First ionization energy
- actinium: 5.38 eV
- thorium: 6.31 eV
- uranium: 6.19 eV
- neptunium: 6.27 eV
- plutonium: 6.03 eV
- americium: 5.97 eV
- Cm: 5.99 eV
- Bk: 6.20 eV
- Cf: 6.28 eV
- Es: 6.37 eV